Simulation summary

[PBEsol] lithium iodate (LiIO₃) (space group P6₃, #173): wavenumber of the lowest-lying optical phonon at the Brillouin zone centre (negative if imaginary) = 111.1 1/cm, mean coefficient of linear thermal expansion at T = 300 K = 29.06 ×10⁻⁶ K⁻¹, linear thermal expansion coefficient perpendicular to the c axis at 300 K = 21.67 ×10⁻⁶ K⁻¹, linear expansion coefficient α_∥c at 300 K = 43.84 ×10⁻⁶ K⁻¹, Gruneisen gamma at 300 K = 1.292, molar heat capacity at constant pressure and 300 K = 100.40 J/(mol K); vs expt.: linear thermal expansion coefficient 28 10⁻⁶/K (in the basal plane), linear thermal expansion coefficient 48 10⁻⁶/K (along c, 298 K), heat capacity 106 J/(mol K) (hexagonal)